Computed values

- wurtzite InP (space group P63mc): r2SCAN, harmonic first phonon bandgap edge ratio f$_{upper}$/f$_{lower}$ from r2SCAN (1 when no gap exists) 1.74, r2SCAN ZPE 38.1 meV/atom, vibrational contribution to the entropy at 298 K using the r²SCAN functional 63.6 J/(mol K); vs measured: InP (F-43m): standard entropy = 59.8 J/(mol K) (298.15 K, evaluated compilation)